{"compound": "YNb3S6", "space_group": "P6_3/mcm, no. 193", "method": "r2SCAN shifted to the HSE06 gap", "refractive index at long wavelengths": 3.32, "electronic permittivity": 11.0, "refractive index at 589 nm": 4.52, "birefringence at long wavelengths": 0.556, "birefringence at 589 nm": 1.644, "onset of direct absorption at 1 per μm [eV]": 1.72}
{"compound": "Ba2Ag2SeTeH2", "space_group": "P4mm, no. 99", "method": "PET-MAD-S 1.6+D3(BJ) (machine-learned potential)", "volume [Å³/atom]": 23.0}
{"compound": "Fr2PtH6", "space_group": "Fm-3m, no. 225", "method": "r2SCAN shifted to the HSE06 gap", "refractive index at long wavelengths": 1.75, "electronic permittivity": 3.05, "refractive index at 589 nm": 1.78, "Abbe number": 27, "onset of direct absorption at 1 per μm [eV]": 4.89, "calculated onset above band gap [eV]": 0.01}
{"compound": "MnIr4Al5", "space_group": "P4/mmm, no. 123", "method": "r²SCAN", "resistivity times mean free path along worst axis [×10⁻¹⁶ Ω m²]": 41.6}
{"compound": "K3TaS4", "space_group": "Pnma", "method": "r2SCAN+rVV10", "elastic constant (C11) [GPa]": 42.4, "elastic constant (C12) [GPa]": 17.4, "elastic constant (C13) [GPa]": 12.1, "elastic constant (C22) [GPa]": 29.6, "elastic constant (C23) [GPa]": 15.2, "elastic constant (C33) [GPa]": 34.0}
{"compound": "cubic Xe(110)/rhombohedral RbTbS2(10-14)", "method": "r2SCAN+rVV10", "work of separation [J/m²]": 0.126, "shortest distance across [Å]": 3.65, "interface dipole [eV]": -0.187}
{"compound": "CuW2O6", "space_group": "Amm2", "method": "r²SCAN", "energy of formation [eV/atom]": -2.01}
{"compound": "LiScSeS", "space_group": "R3m, no. 160", "method": "r²SCAN", "energy of formation [eV/atom]": -1.92}
{"compound": "AcOsAl4Si2", "space_group": "P4/mmm, no. 123", "method": "r²SCAN", "permittivity at 633 nm (ε1)": 6.6, "permittivity at 633 nm (ε2)": 18}
{"compound": "Hf2N2Se", "space_group": "Immm, no. 71", "method": "MACE-MPA-0 (machine-learned potential)", "lowest optical phonon at the zone centre (negative if imaginary) [cm⁻¹]": 32.35}
{"compound": "yttrium chromate(V) (YCrO4)", "space_group": "P2_1/c, no. 14", "method": "r2SCAN+U shifted to the HSE06 gap", "refractive index at 589 nm (along b)": 2.23, "refractive index at 589 nm (perpendicular to the ab plane)": 2.26, "refractive index at 589 nm (along a)": 2.40}
{"compound": "MgSiAsP", "space_group": "Cc, no. 9", "system": "niobium substitutional on silicon", "method": "r2SCAN with HSE06 band edges", "unpaired electrons (charge +1)": 0.00, "unpaired electrons (charge 0)": 1, "unpaired electrons (charge -1)": 2}
{"compound": "Sr2Pt6AlB", "space_group": "R-3m, no. 166", "method": "r²SCAN", "interband ε2 (3 eV)": 13, "interband ε2 (5 eV)": 5.5}
{"compound": "rock-salt NdSb(100)/tetragonal BPO4(100)", "method": "r2SCAN+rVV10", "remark": "this method failed a lab check: work of separation", "work of separation [J/m²]": 0.34}
{"compound": "HfP2O6F2", "space_group": "P-3m1, no. 164", "system": "two-dimensional crystal, 2 ML", "method": "HSE06+D3", "cleavage energy [J/m2]": 0.20}
{"compound": "double perovskite Ba2NiOsO6", "system": "(100) surface plane, Ba2O2-terminated, with NiOsO4 beneath", "method": "r²SCAN", "work function [eV]": 2.64}
{"compound": "Ga5AlP3N3", "space_group": "P3m1", "method": "GGA-PBEsol", "elastic constant C44 [GPa]": 49.68, "Poisson's ratio (Hill average)": 0.284, "Vickers hardness (empirical estimate) [GPa]": 8.453, "longitudinal speed of sound in a polycrystal [km/s]": 6.390, "transverse speed of sound in a polycrystal [km/s]": 3.508, "elastic Debye temperature [K]": 466.7}
{"compound": "Sc3Rh2Cu", "space_group": "P4/mmm, no. 123", "method": "r²SCAN", "permittivity at 633 nm (ε1)": -5.7, "permittivity at 633 nm (ε2)": 9.4}
{"compound": "Ce3CdAlS7", "space_group": "P6_3, no. 173", "method": "r²SCAN", "other spins edge below the valence band top [eV]": 1.27, "other spins edge above the conduction band bottom [eV]": 0.60}
{"compound": "Ba2LuTaO6", "space_group": "Fm-3m", "method": "r²SCAN", "remark": "has imaginary modes; without LO-TO splitting", "top optical phonon [cm-1]": 824}
{"compound": "Fr2AgInBr6", "space_group": "Fm-3m, no. 225", "method": "r2SCAN+rVV10 shifted to the HSE06 gap", "refractive index at long wavelengths": 2.04, "electronic permittivity": 4.14, "refractive index at 589 nm": 2.19, "onset of direct absorption at 1 per μm [eV]": 2.22, "calculated onset above band gap [eV]": 0.92, "onset of direct absorption at 10 per μm [eV]": 3.30}
{"compound": "K2Li2PdO4", "space_group": "C2/m, no. 12", "method": "r²SCAN", "mean Bader basin volume (K) [Å³]": 17.0, "mean Bader basin volume (Li) [Å³]": 2.6, "mean Bader basin volume (Pd) [Å³]": 11.7, "mean Bader basin volume (O) [Å³]": 14.1}
{"compound": "AgAu2In2", "space_group": "Pmmn", "method": "r²SCAN", "electrons per atom (filled shells, In 5p)": 2.2, "band centre from the Fermi level (filled shells, In 5p) [eV]": -3.51}
{"compound": "K2LiIrH6", "space_group": "P-3m1, no. 164", "method": "r²SCAN", "cohesive energy with spin-orbit coupling [eV/atom]": 2.90}
{"compound": "CsPaO3", "space_group": "Pm-3m, no. 221", "method": "r²SCAN", "nearest neighbours (Pa–O) [Å]": 2.21, "nearest neighbours (Cs–O) [Å]": 3.13}
{"compound": "Zn3P2S8", "space_group": "P-4n2, no. 118", "experiment": "band gap 3.12 eV (optical)", "method": "GGA-PBEsol", "calculated band gap [eV]": 2.21}
{"compound": "Rb2FeTe3O12", "space_group": "R-3m, no. 166", "method": "r²SCAN", "distance to the next valence band of its spin [eV]": 0.68}
{"compound": "cobalt orthotitanate (Co2TiO4)", "space_group": "Imma, no. 74", "experiment": "Co2TiO4 (Fd-3m): formation enthalpy -1447 kJ/mol, or -2.1428 eV/atom (298 K)", "method": "r2SCAN+U", "energy of formation [eV/atom]": -2.15}
{"compound": "Y2FeZnC", "space_group": "P4/mmm, no. 123", "system": "under uniaxial strain of +3.6% in the [110] direction", "method": "HSE12s", "remark": "without LO-TO splitting", "top optical phonon [cm-1]": 706}
{"compound": "TlMgMnCl5", "space_group": "C2/c", "method": "r2SCAN+U+rVV10", "nearest neighbours (Mn–Cl) [Å]": 2.36, "nearest neighbours (Mg–Cl) [Å]": 2.42, "nearest neighbours (Tl–Cl) [Å]": 3.11}
{"compound": "Rb3Bi2As", "space_group": "C2/c, no. 15", "method": "r2SCAN+rVV10", "electrons per atom (filled shells, Rb 4p)": 6.0, "band centre from the Fermi level (filled shells, Rb 4p) [eV]": -12.49, "electrons per atom (filled shells, Bi 6s)": 1.8, "band centre from the Fermi level (filled shells, Bi 6s) [eV]": -10.68, "electrons per atom (filled shells, Bi 6p)": 3.7, "band centre from the Fermi level (filled shells, Bi 6p) [eV]": -2.12}
{"compound": "C2H3BF4LiN", "space_group": "P2_1/c, no. 14", "method": "r2SCAN+rVV10", "vibrational free energy (50 K) [meV/atom]": 148, "vibrational free energy (100 K) [meV/atom]": 145, "vibrational free energy (200 K) [meV/atom]": 135, "vibrational free energy (298 K) [meV/atom]": 119, "vibrational free energy (600 K) [meV/atom]": 43, "vibrational free energy (1000 K) [meV/atom]": -102}